cubic strontium fluoride (Fm-3m)
functional: HSE06+D3
elastic modulus C33: 129 GPa
elastic modulus C44: 32.8 GPa
elastic modulus C66: 32.8 GPa
lab value: C44 31.28 GPa (fluorite, single crystal, 300 K, ultrasonic)

chalcopyrite copper gallium diselenide
functional: MS2
elastic modulus C33: 95.5 GPa
elastic modulus C44: 42.0 GPa
elastic modulus C66: 42.6 GPa

Ba2 Ca1 Ru1 Se6 (I4/m)
functional: r2SCAN
elastic modulus C33: 90.51 GPa
elastic modulus C44: 13.77 GPa
largest single-site spin moment (m_max): 0.000 μB
polycrystalline Poisson's ratio ν (Hill average): 0.320
v_L (polycrystal): 3.940 km/s
polycrystalline transverse sound velocity: 2.026 km/s

fluorite cadmium fluoride (Fm-3m)
functional: r2SCAN0
elastic modulus C33: 200 GPa
elastic modulus C44: 26.0 GPa
elastic modulus C66: 26.0 GPa
lab value: C44 21.7 GPa (fluorite, single crystal, 300 K, ultrasonic)

KAl3(SO4)2(OH)6 (R-3m)
functional: revPBE+D3
elastic modulus C33: 70.0 GPa
elastic modulus C44: 46.5 GPa
elastic modulus C66: 68.8 GPa

P1 Ti6 (P-31m)
functional: HSE06
elastic modulus C33: 200.2 GPa
elastic modulus C44: 75.49 GPa
polycrystalline Poisson's ratio ν (Hill average): 0.244
v_L (polycrystal): 7.075 km/s
polycrystalline transverse sound velocity: 4.118 km/s
θ_D from elastic constants: 524.3 K

CaCu5-type lanthanum pentanickel (P6/mmm)
functional: BEEF-vdW
elastic modulus C33: 239 GPa
elastic modulus C44: 58.4 GPa
elastic modulus C66: 45.5 GPa
lab value: C33 230 GPa (hexagonal), C44 59.9 GPa (hexagonal)

Al2 Pt5 Sc1 (I4/mmm)
functional: HSE06
elastic modulus C33: 293.2 GPa
elastic modulus C44: 111.5 GPa
polycrystalline Poisson's ratio ν (Hill average): 0.304
v_L (polycrystal): 4.738 km/s
polycrystalline transverse sound velocity: 2.514 km/s
θ_D from elastic constants: 339.2 K

rock salt zirconium carbide
functional: PBEsol
elastic modulus C33: 499 GPa
elastic modulus C44: 155 GPa
elastic modulus C66: 155 GPa
lab value: C44 159.3 GPa (rock salt, single crystal)

fcc iridium (Fm-3m)
functional: AM05
elastic modulus C33: 658 GPa
elastic modulus C44: 292 GPa
elastic modulus C66: 292 GPa
lab value: C44 256 GPa (fcc, 298 K)

tetragonal zirconia, 5 GPa
functional: PBEsol
elastic modulus C33: 365.0 GPa
elastic modulus C44: 48.63 GPa
polycrystalline Poisson's ratio ν (Hill average): 0.315
v_L (polycrystal): 7.344 km/s
polycrystalline transverse sound velocity: 3.817 km/s
θ_D from elastic constants: 575.0 K
lab value: ZrO2 (phase not stated) at ambient pressure: longitudinal speed of sound 7020 m/s (ceramic, sample density 5.70 g/cm3), transverse speed of sound 3660 m/s, or 3.66 km/s (ceramic, sample density 5.70 g/cm3); ZrO2 (tetragonal, P42/nmc) at ambient pressure: Poisson's ratio 0.31 (TZP ceramic)

chalcopyrite zinc silicon phosphide
functional: rev-vdW-DF2
elastic modulus C33: 135 GPa
elastic modulus C44: 70.6 GPa
elastic modulus C66: 68.6 GPa

chalcopyrite silver gallium selenide (I-42d)
functional: optB86b-vdW
elastic modulus C33: 63.5 GPa
elastic modulus C44: 13.4 GPa
elastic modulus C66: 24.7 GPa
lab value: C33 70.7 GPa (inelastic neutron scattering), C44 21.2 GPa (inelastic neutron scattering), C66 24.7 GPa (inelastic neutron scattering)

In2 Pd3 Sc1 (P4/mmm)
functional: BEEF-vdW
elastic modulus C33: 137.7 GPa
elastic modulus C44: 43.30 GPa
polycrystalline Poisson's ratio ν (Hill average): 0.335
v_L (polycrystal): 4.096 km/s
polycrystalline transverse sound velocity: 2.040 km/s
θ_D from elastic constants: 257.6 K

Al2 Ba3 O9 Zr1 (P-3m1)
functional: PBEsol
elastic modulus C33: 258.8 GPa
elastic modulus C44: 69.34 GPa
maximum phonon frequency at Γ (simulation cell): 712.0 1/cm
polycrystalline Poisson's ratio ν (Hill average): 0.290
v_L (polycrystal): 6.390 km/s
polycrystalline transverse sound velocity: 3.475 km/s

terbium phosphate (I41/amd)
functional: SCAN
elastic modulus C33: 385 GPa
elastic modulus C44: 71.9 GPa
elastic modulus C66: 10.5 GPa

Mg1 Sr5 (P4/mmm)
functional: PBEsol
elastic modulus C33: 15.54 GPa
elastic modulus C44: 12.37 GPa
orientationally averaged unscreened plasma frequency: 2.152 eV
free-carrier plasma energy in the ab plane: 2.349 eV
bulk resistivity × MFP, directional mean: 31.67 10⁻¹⁶ Ω m²
(ρλ)_ab: 28.06 10⁻¹⁶ Ω m²

Ba2 Cl2 F1 H1 (P-4m2)
functional: PBEsol
elastic modulus C33: 58.43 GPa
elastic modulus C44: 20.12 GPa
polycrystalline Poisson's ratio ν (Hill average): 0.298
v_L (polycrystal): 3.931 km/s
polycrystalline transverse sound velocity: 2.109 km/s
θ_D from elastic constants: 249.1 K

Ga1 Pd5 Zr1 (P4/mmm)
functional: r2SCAN
elastic modulus C33: 237.0 GPa
elastic modulus C44: 78.58 GPa
polycrystalline Poisson's ratio ν (Hill average): 0.318
v_L (polycrystal): 5.037 km/s
polycrystalline transverse sound velocity: 2.603 km/s
θ_D from elastic constants: 343.6 K

TiNbAl6 (P4/mmm)
functional: HSE06
elastic modulus C33: 265.3 GPa
elastic modulus C44: 111.3 GPa
polycrystalline Poisson's ratio ν (Hill average): 0.167
v_L (polycrystal): 8.188 km/s
polycrystalline transverse sound velocity: 5.178 km/s
θ_D from elastic constants: 677.3 K

Cl4 Fe1 Li1 (I-4)
functional: HISS
remark: doubtful: it relaxed to a cell whose proportions differ from the given one's by over 8%
elastic modulus C33: 8.67 GPa
elastic modulus C44: 3.44 GPa
largest single-site spin moment (m_max): 4.113 μB
polycrystalline Poisson's ratio ν (Hill average): 0.219
v_L (polycrystal): 1.885 km/s
polycrystalline transverse sound velocity: 1.130 km/s

ceria (CeO2) (Fm-3m)
functional: PBE
elastic modulus C33: 332 GPa
elastic modulus C44: 48.6 GPa
elastic modulus C66: 48.6 GPa
lab value: C44 60 GPa (Brillouin scattering)

cobalt disulfide (Pa-3)
functional: r2SCAN
elastic modulus C33: 185 GPa
elastic modulus C44: 77.6 GPa
elastic modulus C66: 77.6 GPa

K2SO4 (Pnma)
functional: LAK
elastic modulus C33: 73.9 GPa
elastic modulus C44: 17.4 GPa
elastic modulus C66: 24.6 GPa

BGO (bismuth germanate)
functional: r2SCANh
elastic modulus C33: 122 GPa
elastic modulus C44: 45.3 GPa
elastic modulus C66: 45.3 GPa
lab value: C44 43.6 GPa (single crystal, 298 K)

scheelite-type BaWO4 (I41/a)
functional: revTPSS
elastic modulus C33: 77.8 GPa
elastic modulus C44: 25.7 GPa
elastic modulus C66: 33.2 GPa

Al3 Co1 Ti2 (R-3m)
functional: PBEsol
elastic modulus C33: 276.5 GPa
elastic modulus C44: 104.0 GPa
polycrystalline Poisson's ratio ν (Hill average): 0.215
v_L (polycrystal): 7.790 km/s
polycrystalline transverse sound velocity: 4.691 km/s
θ_D from elastic constants: 634.2 K

L12 scandium trialuminide (Pm-3m)
functional: revPBE
elastic modulus C33: 173 GPa
elastic modulus C44: 67.3 GPa
elastic modulus C66: 67.3 GPa

2H-SiC (P63mc)
functional: LDA
elastic modulus C33: 577.3 GPa
elastic modulus C44: 161.2 GPa
polycrystalline Poisson's ratio ν (Hill average): 0.165
theoretical Vickers hardness (H_v, empirical model): 29.95 GPa
v_L (polycrystal): 12.23 km/s
polycrystalline transverse sound velocity: 7.751 km/s
lab value: SiC (6H, P63mc): Knoop hardness 2460 kgf/mm², or 24.12 GPa; SiC (phase not stated): Poisson's ratio 0.16 (ceramic, hot-pressed), longitudinal speed of sound 12021 m/s, or 12.021 km/s (ceramic, direct sintered, density 3.147 g/cm3, ultrasonic), transverse speed of sound 7.54 km/s (ceramic, armour-grade tile, density 3.152 g/cm3, ultrasonic)

W (Im-3m)
functional: vdW-DF3-opt2
elastic modulus C33: 538 GPa
elastic modulus C44: 147 GPa
elastic modulus C66: 147 GPa
lab value: C44 151 GPa (bcc, single crystal, 298 K)

ordered Cd0.125Hg0.5Zn0.375S (R3m)
functional: PBEsol
elastic modulus C33: 118.0 GPa
elastic modulus C44: 18.08 GPa
polycrystalline Poisson's ratio ν (Hill average): 0.359
v_L (polycrystal): 3.847 km/s
polycrystalline transverse sound velocity: 1.806 km/s
θ_D from elastic constants: 213.3 K

delta-gallium selenide (P63mc)
functional: r2SCAN+D3(BJ)
elastic modulus C33: 32.76 GPa
elastic modulus C44: 8.83 GPa
polycrystalline Poisson's ratio ν (Hill average): 0.241